Calculated properties

Crystal	Symmetry	System	expt.	Method	Remark	Result
LuWO4Cl	C2/m	-	-	r2SCAN shifted to the HSE06 gap	-	refractive index along the b axis at 589 nm 1.90; refractive index at 589 nm at 11° to the c axis 1.98; refractive index n at 29° from [100] (λ = 589 nm) 1.99
spinel cadmium indium selenide	-	-	CdIn2Se4 (P-42m): band gap = 1.55 eV (photocurrent spectral response in a photoelectrochemical cell)	r2SCAN+SOC	-	E_g (r2SCAN+SOC) 0.77 eV
La2PrInSbAs2	P4/nmm	-	-	r²SCAN	-	density ρ 6.28 g/cm^3; N(E_F) 0.21 per eV per atom
Ti5Pd5Pt2	C2/m	-	-	r²SCAN	-	unscreened plasma energy of the conduction electrons 2.69 eV; lowest principal unscreened plasma frequency 2.11 eV; ħω of the lowest plasmon 11.58 eV; solar absorptance α_s (opaque) 42 %; fraction of daylight transmitted by a 10-nm-thick film 19 %; bandwidth of hyperbolic dispersion 0.00 eV
film of CsCl(110) on Sb2Se3(100)	-	-	-	r2SCAN+rVV10	-	work of separation W_sep 0.26 J m-2; shortest nearest-neighbor distance across the interface 3.40 Å; interfacial dipole energy -0.73 eV
NiZnGa4	I4/mcm	-	-	r²SCAN	-	small-sphere absorption in water over the 400–700 nm range 8.3 μm²/μm³; small-sphere absorption in water over the 700–1350 nm range 3.5 μm²/μm³
ThP2S6	P42/m	at 300 K	-	r2SCAN+rVV10	-	intragrain lattice thermal conductivity along a for a grain size of 100 nm 1.1 W m⁻¹ K⁻¹; intragranular κ_lat along the b axis (grain size 100 nm) 1.1 W m⁻¹ K⁻¹; phonon thermal conductivity in the c direction inside one 100 nm grain 1.5 W m⁻¹ K⁻¹
Nb2CoGa3	P63/mmc	-	-	r2SCAN, from the Fermi surface	-	average plasma frequency 2.06 eV
vacancy-ordered double perovskite rubidium hexachlorohafnate	Fm-3m	-	-	r2SCAN+rVV10	-	ΔE_f -2.36 eV/atom
LaPt3Zn2	P6/mmm	-	-	r²SCAN	-	G 72.0 GPa; Young's modulus 187 GPa; transverse contraction ratio 0.30; density ρ 13.2 g/cm^3; modulus of hydrostatic compression 154 GPa; universal elastic anisotropy index 0.12
BaMgO2	P4/nmm	Mn atom occupying a Mg lattice site (MnMg), in the growth limit that most favours this defect	-	r2SCAN with HSE06 band edges	-	energy of formation for net charge +3 with the electron chemical potential at the VBM -4.68 eV; energy of formation for net charge +2 with the electron chemical potential at the VBM -4.41 eV; energy of formation for net charge +1 with the electron chemical potential at the VBM -2.82 eV
YGaGe	I41md	-	-	r²SCAN	-	wavelength at the reflectance minimum 410 nm; R at the reflectance dip 42 %
rock-salt calcium monotelluride	-	-	bulk modulus = 41.8 GPa (rocksalt)	r2SCAN+rVV10	-	compression modulus 42 GPa
BaSn4(PO4)6	R-3	-	-	r²SCAN	-	P 3p electron count per atom (filled states) 1.0; occupied P 3p band centre relative to the VBM -4.88 eV; O 2p electron count per atom (filled states) 5.1; occupied O 2p band centre relative to the VBM -2.56 eV
Y2Rh4AlGa3	Amm2	-	-	r²SCAN	-	ΔE_f -0.91 eV/atom
Sr2Cu2ZnAl	Ibam	-	-	r²SCAN	-	ε_1 at 633 nm -13; Im(ε) at 633 nm 12
CdSnS3	R-3	-	-	r2SCANh	-	theoretical E_g (direct) 1.795 eV
Li2MgHfZrN4	P21/m	-	-	HSE	-	theoretical minimum direct energy gap 2.54 eV; theoretical band gap with SOC 2.42 eV
MgSeO4 (magnesium selenate)	Pnma	Zn atom occupying a Mg lattice site (ZnMg), substituted fraction x = 1/8	-	MACE-MPA-0 (machine-learned potential)	-	substitutional energy 3.09 eV
KNaCe2S4	Imma	-	-	r2SCAN+rVV10	-	mean K Bader volume 19.5 Å3; mean Na Bader volume 10.4 Å3; mean Ce Bader volume 20.5 Å3; mean S Bader volume 34.9 Å3
3C-carborundum	-	Y atom occupying a Si lattice site (YSi), in the growth limit that most favours this defect	-	r2SCAN with HSE06 band edges	further charges may be stable	energy of formation for net charge 0 with the electron chemical potential at the VBM 5.06 eV; energy of formation for net charge -1 with the electron chemical potential at the VBM 6.20 eV
YCoO3 (yttrium orthocobaltite)	Pnma	native Y interstitial (Y_i), chemical potentials set by the host's decomposition products	-	r2SCAN with HSE06 band edges	further charges may be stable	energy of formation for net charge +3 with the electron chemical potential at the VBM 3.67 eV
La2YMg3	P4/mmm	-	-	r²SCAN	-	compression modulus 37 GPa
Fe2GeS4 (iron thiogermanate)	Pnma	temp. 600 K	-	r²SCAN	-	phonon frequency below which 50% of the heat is carried for a grain size of 100 nm 55 1/cm; phonon frequency below which 90% of the heat is carried for a grain size of 100 nm 127 1/cm